First-principles data

AgSn(SO4)2 (space group R-3) was studied in r²SCAN, where its shear modulus equals 19.7 GPa, its Young's modulus equals 51.7 GPa, its Poisson ratio equals 0.31, its density equals 4.59 g/cm³, its hydrostatic bulk modulus equals 42.3 GPa and its universal anisotropy index equals 0.74.
tetragonal InIr4Sn6 (space group I-42m) was studied in r²SCAN, where its shear modulus equals 52.4 GPa, its Young's modulus equals 138 GPa, its Poisson ratio equals 0.32, its density equals 11.3 g/cm³, its hydrostatic bulk modulus equals 125 GPa and its universal anisotropy index equals 0.68.
Within r²SCAN, monoclinic AlB12C2 (space group Cm) is found to have a shear modulus of 210 GPa, a Young's modulus of 483 GPa, a Poisson ratio of 0.15, a density of 2.61 g/cm³, a hydrostatic bulk modulus of 230 GPa and a universal anisotropy index of 0.17.
tetragonal As2Fe2La (space group I4/mmm) was studied in r²SCAN, where its shear modulus equals 38.3 GPa, its Young's modulus equals 100 GPa, its Poisson ratio equals 0.31, its density equals 7.03 g/cm³, its hydrostatic bulk modulus equals 86.6 GPa and its universal anisotropy index equals 0.40.
Within r²SCAN, Ti2Ge3Si (space group Pmma) is found to have a shear modulus of 88 GPa and a Young's modulus of 211 GPa.
Within r²SCAN, rhombohedral Fe9LaV2 (space group R-3m) is found to have a shear modulus of 64.5 GPa, a Young's modulus of 165 GPa, a Poisson ratio of 0.28, a density of 7.26 g/cm³, a hydrostatic bulk modulus of 125 GPa and a universal anisotropy index of 0.31.
Within r²SCAN, rhombohedral BiCoSe2 (space group R-3m) is found to have a shear modulus of 25.1 GPa, a Young's modulus of 68.0 GPa, a Poisson ratio of 0.35, a density of 7.84 g/cm³, a hydrostatic bulk modulus of 77.2 GPa and a universal anisotropy index of 5.0.
La14InSn (space group P4/mmm) was studied in r²SCAN, where its shear modulus equals 20.2 GPa, its Young's modulus equals 49.3 GPa, its Poisson ratio equals 0.22, its density equals 6.46 g/cm³, its hydrostatic bulk modulus equals 29.1 GPa and its universal anisotropy index equals 0.74.
rhombohedral BiSb4Y5 (space group R-3m) was studied in r²SCAN+rVV10, where its shear modulus equals 40.0 GPa, its Young's modulus equals 99.6 GPa, its Poisson ratio equals 0.24, its density equals 6.34 g/cm³, its hydrostatic bulk modulus equals 64.7 GPa and its universal anisotropy index equals 1.1.
Within r²SCAN, Tl2Ta3NbO11 (space group C2221) is found to have a shear modulus of 59 GPa and a Young's modulus of 160 GPa.
cubic AlSb was studied in r²SCAN, where its shear modulus equals 33 GPa and its Young's modulus equals 82 GPa. Experiment gives it a shear modulus of 31.9 GPa and a Young's modulus of 79.4 GPa (zincblende, isotropic polycrystal average).
rhombohedral CoIrLa6Pt2 (space group R3) was studied in r²SCAN, where its shear modulus equals 14.9 GPa, its Young's modulus equals 41.1 GPa, its Poisson ratio equals 0.38, its density equals 8.03 g/cm³, its hydrostatic bulk modulus equals 56.6 GPa and its universal anisotropy index equals 0.30.
rhombohedral AgAuBa6 (space group R-3) was studied in r²SCAN, where its shear modulus equals 6.6 GPa, its Young's modulus equals 16.7 GPa, its Poisson ratio equals 0.26, its density equals 4.27 g/cm³, its hydrostatic bulk modulus equals 11.7 GPa and its universal anisotropy index equals 0.28.
Within GGA-PBEsol, tetragonal Al8Ge10Tc9 (space group I4mm) is found to have a shear modulus of 137 GPa and a Young's modulus of 331 GPa.
Within r²SCAN, triclinic Bi6MgNb3O18 (space group P1) is found to have a shear modulus of 49.4 GPa, a Young's modulus of 120 GPa, a Poisson ratio of 0.22, a density of 7.90 g/cm³, a hydrostatic bulk modulus of 69.7 GPa and a universal anisotropy index of 0.42.
Within r²SCAN+U, monoclinic Ca2FeO6Ta (space group P21/c) is found to have a shear modulus of 95.0 GPa, a Young's modulus of 242 GPa, a Poisson ratio of 0.27, a density of 5.86 g/cm³, a hydrostatic bulk modulus of 177 GPa and a universal anisotropy index of 0.04.